Calculated properties

* CrOCl in Pmmn: r2SCAN+U+rVV10 fit to orders magnon bandwidth from energy mapping 37 meV, Curie-Weiss temperature from energy mapping 127 K; vs experiment: Curie-Weiss temperature 19.2 K (from the magnetic susceptibility, on a single crystal)
* Mg$_2$VO$_4$ in I4$_1$/amd: r2SCAN+U fit to orders magnon bandwidth from energy mapping 5 meV, Curie-Weiss temperature from energy mapping 4 K, spin-wave stiffness D from energy mapping 7 meV Å²
* KMn(CO$_3$)$_2$ in P$\bar{1}$: r2SCAN+U fit to orders magnon bandwidth from energy mapping 13 meV, Curie-Weiss temperature from energy mapping -1 K, magnon speed from a fit to the energies of magnetic configurations 3.6 km s⁻¹, mean-field T_N from exchange constants fitted to magnetic orderings 66 K
* CsCoO$_2$ in I4$_1$22: r2SCAN+U fit to orders magnon bandwidth from energy mapping 162 meV, Curie-Weiss temperature from energy mapping -1431 K, magnon speed from a fit to the energies of magnetic configurations 51.7 km s⁻¹